La2MgFeC (P4/mmm, #123); r²SCAN; quadrupole coupling size (Mg): 3.30 MHz; highest NQR line (Mg): 0.990 MHz; field gradient Vzz (Fe): -12.1 ×10²¹ V/m²; field gradient's asymmetry (Fe): 0.00; field gradient Vzz (C): -2.54 ×10²¹ V/m²; field gradient's asymmetry (C): 0.00
Ag8Zn2Ga (110) surface (C2/m, #12), 7.8 Å thick layer; LDA; work function: 4.59 eV
Cu2ZnTiS2Se2 (Fmm2, #42); GGA-PBEsol; volume: 19.8 Å³ per atom
LiSn2As2 (R-3m, #166); vdW-DF-cx; lattice constant a: 3.992 Å; lattice constant c: 25.097 Å
Sc3Ag2Zn (P-3m1, #164); r²SCAN; permittivity at 633 nm (ε1): -1.2; permittivity at 633 nm (ε2): 9.1
ZrHf2CuN (P4/mmm, #123); HSEsol+SOC; lowest optical phonon at the zone centre (negative if imaginary): 94.36 cm⁻¹
Y2RuZn2 (C2/m, #12), Mössbauer hyperfine parameters of 99Ru; r²SCAN; isomer shift against Ru metal (Ru): -0.01 mm/s; quadrupole coupling (Ru): -0.54 mm/s; field gradient Vzz (Ru): -6.94 ×10²¹ V/m²; field gradient's asymmetry (Ru): 0.26
C11H18Cl3N2NbO2 (P-1, #2); r2SCAN+rVV10; mean Bader charge (N): -0.74 e; mean Bader charge (H): 0.07 e; mean Bader charge (Nb): 2.36 e; mean Bader charge (C): 0.20 e; mean Bader charge (O): -1.14 e; mean Bader charge (Cl): -0.64 e
ordered MgSe0.5S0.5 (R-3m, #166); r2SCAN+rVV10; energy of formation: -1.57 eV per atom
Hf3SiC (Cmcm, #63), under biaxial strain of -0.8% in the (001) plane; r²SCAN; volume: 16.2 Å³ per atom
KInBr4 (Pnna, #52); r2SCAN + SOC; r2SCAN gap with the coupling: 3.28 eV
pyrochlore Y2Ti2O7 (Fd-3m); r2SCAN+D4; elastic constant C33: 366 GPa; elastic constant C44: 107 GPa; elastic constant C66: 107 GPa [measured: C44 97.18 GPa (single crystal, resonant ultrasound spectroscopy)]
Nb3SiS6 (P6322, #182); r²SCAN; energy of formation: -1.08 eV per atom
amorphous In84Si16 oxide; r2SCAN+rVV10 (remark: a learned potential made the glass); density: 6.23 g/cm³
Zr3Mn2Ga6 (Pmmn); r²SCAN; log moment slope with log volume: 0.93; hydrostatic bulk modulus: 103 GPa
Nb3Au2 (I4/mmm, #139), (001) biaxial strain, ε_∥ = +2.4%, ε_⊥ = 0; HSE (remark: without LO-TO splitting); top optical phonon: 241 cm⁻¹